crystal & symmetry & system & theory & remark & result & expt. \\
\hline
zircon-type hafnium silicate & - & nearest-neighbor P_{Si}–Al_{Si} pair & DFT-HSE06 & Al_Si–P_Si(-2) has rearranged away from the named sites & metastable (2-/-) double acceptor level above the valence band 4.99 eV; metastable (2-/-) double acceptor level below the conduction band 2.25 eV & - \\
LaEuIr2B2N2 & #99 & - & DFT-r2SCAN & - & Fermi-level density of states g(E_F) in the presence of SOC 0.65 per eV per atom & - \\
Y12Pd6Al & #204 & - & DFT-r2SCAN & - & L* 78; a* value 3; b* value 1; colour coordinate C* (CIELAB) 3 & - \\
Li3NbO4 & I-43m & - & DFT-HSE06 & - & V/N 9.2 Å³ per atom & volume 9.30 Å³/atom (295 K, diffraction) \\
TaWRu3 & #63 & - & MS-PBEl & - & density of states within about 0.2 eV of the Fermi energy 0.668 states/eV per atom & - \\
LaCoNi2 & #160 & - & DFT-r2SCAN & - & average volume of lanthanum atoms by Bader partitioning 23.2 Å^3; average volume of cobalt atoms by Bader partitioning 15.1 Å^3; average volume of nickel atoms by Bader partitioning 16.0 Å^3 & - \\
Fe4Ni15Pt & #123 & - & DFT-r2SCAN & - & N_3d(E_F) of Fe in states/(eV·Fe atom) 0.28; N_3d(E_F) of Ni in states/(eV·Ni atom) 0.70; N_5d(E_F) of Pt in states/(eV·Pt atom) 0.80 & - \\
BaCu2InS4 & #121 & - & DFT-r2SCAN & - & principal component of the electric field gradient at the sulfur site -11.3 ×10²¹ V/m²; EFG asymmetry (S) 0.08; absolute value of the nuclear quadrupole coupling constant of sulfur 19.0 MHz; frequency of the uppermost S NQR line 9.53 MHz & - \\
Pd6Cu2Ga & #69 & - & DFT-r2SCAN & - & Pd 4d orbital occupancy per atom 9.4; mean energy of the filled palladium 4d states measured from the Fermi level -2.55 eV; Cu 3d orbital occupancy per atom 9.7; mean energy of the filled copper 3d states measured from the Fermi level -2.14 eV; Ga 4s orbital occupancy per atom 1.1; mean energy of the filled gallium 4s states measured from the Fermi level -7.26 eV & - \\
SrMnPuO6 & P-31c & - & r2SCAN+U & - & valence band edge splitting ΔE_v between spin channels 0.55 eV; opposite-spin CBM relative to the overall CBM 0.79 eV & - \\
KBiCu2F8 & #97 & - & DFT-r2SCAN & - & basal-plane hole effective mass 6.2 m_0 & - \\
fcc neptunium dihydride & - & (111) facet, top layer H, then Np & DFT-r2SCAN & - & half the trace of the surface stress tensor (tensile positive) 0.2 N/m & - \\
anhydrite (CaSO4) & Cmcm & - & DFT-r2SCAN & - & n-type DOS effective mass 0.53 m_0; effective density of states at the conduction band edge at 300 K 9.6e+18 per cm³; energy separation between the two lowest conduction bands 1.08 eV; valence-band hole effective mass 3.8 m_0; hole density-of-states effective mass 5.7 m_0; effective valence band density of states (300 K) 3.4e+20 per cm³ & - \\
Sc3Au2Sn3 & #189 & - & DFT-r2SCAN & - & L* 78; a* value 4; b* value 1; colour coordinate C* (CIELAB) 5 & - \\
MnFePt6 & #123 & - & DFT-r2SCAN & - & average interband ε₂ between 800 and 2500 nm 42 & - \\
potassium magnesium carbonate & #166 & - & revPBE+D3 & - & K_0 56 GPa & bulk modulus 57 GPa (single crystal, synchrotron single-crystal XRD in a diamond-anvil cell) \\